ceria (cerium dioxide), (111) slab, thickness t = 12.5 Å | r2SCAN meta-GGA | computed band gap 2.15 eV; vs lab value: bulk CeO2 (fluorite, Fm-3m): band gap 3.2 eV (single crystal, UV-visible absorption)
ZrNbCSi (#164) | HSE06 hybrid DFT | volume 14.8 Å³/atom
YScAgGa (F-43m) | r2SCAN meta-GGA | permittivity at 633 nm (ε1) 0.14 | permittivity at 633 nm (ε2) 15
BaPb₃Ga₄O₁₀ (#1) | r2SCAN meta-GGA | lowest optical phonon at the zone centre (negative if imaginary) 30.76 cm⁻¹ | mean electronic relative permittivity 4.465 | long-wavelength refractive index (mean over directions) 2.113
C₂₁H₂₁ClO₃Sn (#146) | r2SCAN+rVV10 | field gradient Vzz (Cl) 18.0 ×10²¹ V/m² | field gradient's asymmetry (Cl) 0.00 | quadrupole coupling size (Cl) 35.6 MHz | highest NQR line (Cl) 17.8 MHz
film of hexagonal C(0001) on NbRuSb(110) | r2SCAN+rVV10 | shortest distance across 3.36 Å | interface dipole 0.13 eV
beryllium aluminate (#62) | optB88-vdW | formation energy -3.27 eV/atom; vs lab value: formation enthalpy -2301 kJ/mol (298 K, Kubaschewski's thermochemical tables)
K₃BaCu₇S₆ (#12), 300 K | r2SCAN meta-GGA | median free path (heat carriers) 24 nm | median speed (heat carriers) 2.0 km/s | median lifetime (heat carriers) 9.4 ps
RbBaAg₂Te₄ (#107) | r2SCAN+rVV10 | colour CIELAB (L*) 50 | colour CIELAB (a*) 34 | colour CIELAB (b*) 0.00 | colour CIELAB (C*) 34
Tl₃Pb₂NpS₆ (#12) | r2SCAN+rVV10 shifted to the HSE06 gap | computed onset above band gap 0.15 eV | onset of direct absorption at 10 per μm 1.78 eV | direct absorption at 589 nm 13 per μm | efficiency of an ideal solar cell 0.5 μm thick by direct absorption 28.6 %
Ba₅Bi₅O₁₃ (#5), interstitial Zn | the study of a defect (r2SCAN, against HSE06's band edges) | defect's formation energy in mid-gap, under the growth that favours it 1.83 eV | interstitial's formation energy in mid-gap, from its element -0.31 eV
GaN with a Mg₀.₇Ta₀.₃O₁.₄₅ overlayer | r2SCAN meta-GGA (remark: a learned potential made the glass) | insulator density 5.20 g/cm³ | insulator's optical permittivity 3.30
MnSb4Se7 (Cm) | r2SCAN+rVV10 | mean Bader basin volume (Mn) 12.6 Å³ | mean Bader basin volume (Sb) 23.7 Å³ | mean Bader basin volume (Se) 30.8 Å³
NaCaP (#189) | LAK | volume 24.4 Å³/atom
P63/mmc Pr(0001) on C2/c Lu2SiO5(11-1) | r2SCAN+rVV10 (remark: this method failed a lab check: work of separation) | work of separation 1.35 J/m²
Sr₂Sc₂B₄O₁₁ (#2) | DD-r2SCANH with spin-orbit coupling | computed band gap 7.48 eV